Simulation summary

crystal  space group  functional  bulk modulus K [GPa]  measured
Ag4Ba4Si2Te9  Pbam, #55  r2SCAN+rVV10  39  -
zinc manganese oxide (Zn2Mn3O8)  P63mc, #186  r2SCAN+U  169  -
AuBaFS  Cmme, #67  DFT-r2SCAN  53  -
zirconium nickel arsenide (ZrNi5As)  P4/mmm, #123  DFT-PBEsol  181  -
ZrTe5 (zirconium pentatelluride)  Cm, #8  r2SCAN+rVV10  22  -
C6H6CuIN2O  P21/c, #14  r2SCAN+rVV10  18  -
MgYPdAu  F-43m  DFT (LDA)  107  -
intermetallic Rb3CsAg2Bi2  Pm, #6  DFT-r2SCAN  15  -
calcium arsenide (CaAs2)  P21/m, #11  DFT-r2SCAN  51  -
intermetallic SrLa3Mg4  Pmmm, #47  DFT-r2SCAN  30  -
intermetallic Zn4Al  R-3m, #166  DFT-r2SCAN  88  -
BC2N  R3m, #160  r2SCAN+rVV10  411  BC2N (cubic): bulk modulus 282 GPa (298 K, extrapolated to zero pressure, X-ray diffraction compression)
CSSc2  R-3m, #166  DFT-r2SCAN  132  -
intermetallic CaZnGa3  I-4m2, #119  DFT-HSE06  59  -
MnP-type nickel monosilicide  -  r2SCAN+rVV10  185  bulk modulus 165 GPa (powder, 300 K, synchrotron X-ray diffraction in a diamond anvil cell)
Ti5MnSb2  I4/mcm  DFT-r2SCAN  113  -
barium titanium vanadium oxide (Ba3Ti2VO8)  P-3m1, #164  r2SCAN+U  91  -
intermetallic Ba3Sr7In4  C2/m, #12  DFT-r2SCAN  16  -
copper iron titanium oxide (Cu4FeTiO6)  P1, #1  r2SCAN+U  145  -
actinium iridium oxide (Ac5Ir2O12)  C2/m, #12  DFT-r2SCAN  129  -
HfW2N4  Pnnm  DFT-r2SCAN  280  -
CdGaPS  R3m, #160  DFT-r2SCAN  72  -
calcium thallium indium chloride (CaTlInCl4)  Cm, #8  PET-OMAD-S (machine-learned potential)  12  -
Li2(BH4)(NH2)  R-3  DFT-r2SCAN  16  -